Calculated properties

Within r²SCAN, Ag2Mo3O9(SeO3) (space group P21/c) is found to have an EFG Vzz (Se) of -34.0 ×10²¹ V/m² and a quadrupole asymmetry parameter for selenium of 0.18. PdLaSb (space group P63/mmc, No. 194) was studied in r2SCAN+rVV10, where its mean atoms-in-molecules (AIM) basin volume for La equals 22.5 Å^3, its mean atoms-in-molecules (AIM) basin volume for Pd equals 23.6 Å^3 and its mean atoms-in-molecules (AIM) basin volume for Sb equals 29.5 Å^3. SnBaN2 (space group P212121, No. 19) was studied in HSE06, where its computed direct band gap equals 2.67 eV and its bandgap calculated with spin–orbit coupling (SOC) equals 2.62 eV. Within MACE-MPA-0 (machine-learned potential), Hf2Sc2O7 (space group C2/m, No. 12) is found to have a lowest zone-center optical phonon frequency (negative if imaginary) of 57.27 1/cm. C5H5ClN2 (space group P21/c, No. 14) was studied in r2SCAN+rVV10, where its formation energy relative to the convex hull equals 284 meV per atom, its crystal binding energy relative to isolated atoms equals 4.79 eV/atom and its mass per unit volume equals 1.54 g cm⁻³. Within r²SCAN, GaZn6Au10 (space group P-31m, No. 162) is found to have a L* of 89, an a* value of -1, a b* value of 4 and a C*ab of 4. Within PBEsol, InY2 (space group P63/mmc, No. 194) is found to have a volume of 27 Å³ per atom. In experiments on InY2 (P63/mmc), the volume is 28.26 Å³/atom (diffraction). Within r²SCAN, Au3Ag2Mg(100) surface (space group Cmmm, No. 65) is found to have an E_surf of 1.0 J m⁻². Within LDA, Ga2ZnSe3Te (space group P1, No. 1) is found to have a harmonic average of the effective mass of holes over crystal directions of 0.215 m0. Sr3Al2Si4 (space group C2/m) was studied in r²SCAN, where its abs. cross section per particle volume (small sphere in water, 400–700 nm) equals 15 μm²/μm³ and its abs. cross section per particle volume (small sphere in water, 700–1350 nm) equals 13 μm²/μm³. Within r2SCAN with spin–orbit coupling, BeLiSb (space group P63mc, No. 186) (remark: The undoped crystal's own electrons and holes change the coefficient by 10 μV/K or more up to 10¹⁸ per cm³ at 900 K, and the second set's often at heavier doping and lower temperature too. Those values hang on the gap, and on giving electrons and holes the same relaxation time. r2SCAN usually makes a gap too narrow. HSE06 gives these bands a gap of 1.12 eV) is found to have a ratio of electrical conductivity to relaxation time at 600 K without doping of 0.00086 ×10¹⁸ per Ω m s and a ratio of electrical conductivity to relaxation time at 900 K without doping of 0.035 ×10¹⁸ per Ω m s. Within r²SCAN, bixbyite In2O3 (space group Ia-3) is found to have a 11 component of the elastic stiffness tensor in Voigt notation of 253 GPa, a 12 component of the elastic stiffness tensor in Voigt notation of 127 GPa and a 44 component of the elastic stiffness tensor in Voigt notation of 65.2 GPa. In4Co2Sc5 (space group Pbam, No. 55) was studied in r²SCAN, where its ρλ along the worst axis equals 49.8 ×10⁻¹⁶ Ω m². Within r2SCAN with spin–orbit coupling, holes in MoSeS (space group P-3m1) (remark: The undoped crystal's own electrons and holes change the coefficient by 10 μV/K or more up to 10¹⁹ per cm³ at 900 K, and the second set's often at heavier doping and lower temperature too. Those values hang on the gap, and on giving electrons and holes the same relaxation time. r2SCAN usually makes a gap too narrow. HSE06 gives these bands a gap of 1.26 eV) is found to have a S at carrier concentration 1e+18 cm⁻³ and T = 600 K of 573 μV/K, a S at carrier concentration 1e+19 cm⁻³ and T = 600 K of 379 μV/K, a S at carrier concentration 1e+20 cm⁻³ and T = 600 K of 187 μV/K and a S at carrier concentration 1e+21 cm⁻³ and T = 600 K of 39 μV/K. SnCdSbP (space group I212121, No. 24) was studied in r2SCAN+rVV10, where its 11 component of the elastic stiffness tensor in Voigt notation equals 70.1 GPa, its 12 component of the elastic stiffness tensor in Voigt notation equals 42.8 GPa, its 13 component of the elastic stiffness tensor in Voigt notation equals 42.4 GPa, its 22 component of the elastic stiffness tensor in Voigt notation equals 76.9 GPa, its 23 component of the elastic stiffness tensor in Voigt notation equals 43.9 GPa and its 33 component of the elastic stiffness tensor in Voigt notation equals 74.4 GPa. Within r²SCAN, Y3C2Sb (space group P63/mmc, No. 194) is found to have a density of states at the Fermi level with spin-orbit coupling of 0.54 per eV per atom. AuGa2 on InAlAs2(110) was studied in r²SCAN, where its energy per unit interface area equals 0.68 J m⁻². Within r²SCAN, Mn2NTe (space group P4/nmm, No. 129) is found to have a ΔHf of -0.5 eV/atom. HgAg2GeSe3Te (space group Cm, No. 8) was studied in r²SCAN, where its ΔHf equals -0.2 eV/atom. Within PBEsol, Li incorporated on the Cu sublattice in Al3Cu2Ba (space group P6/mmm, No. 191) (1 in 12) is found to have a substitutional energy of 0.1 eV. Within r2SCAN+rVV10, Ti2NpK3Te6 (space group C2/m, No. 12) is found to have a crystal binding energy relative to isolated atoms of 3.86 eV/atom, a mass per unit volume of 5.20 g cm⁻³ and a ΔHf (incl. SOC) of -1.129 eV/atom. Within r²SCAN, Fe3Se4 (space group I41) is found to have a formation energy relative to the convex hull of 112 meV per atom, a crystal binding energy relative to isolated atoms of 3.75 eV/atom and a mass per unit volume of 4.42 g cm⁻³. In experiments on Fe3Se4 (monoclinic, pseudo NiAs type, C2/m), the density is 6.52 g/cm³ (powder, 293 K, X-ray density from cell, neutron diffraction). Within r²SCAN, low-temperature phase MnBi (space group P63/mmc) is found to have a real part of the dielectric function at 633 nm of -0.09 and an imaginary part of the dielectric function at 633 nm of 14. K2Co2F7 (space group Ama2) was studied in r2SCAN+U, where its formation energy relative to the convex hull equals 18 meV per atom and its mass per unit volume equals 3.53 g cm⁻³.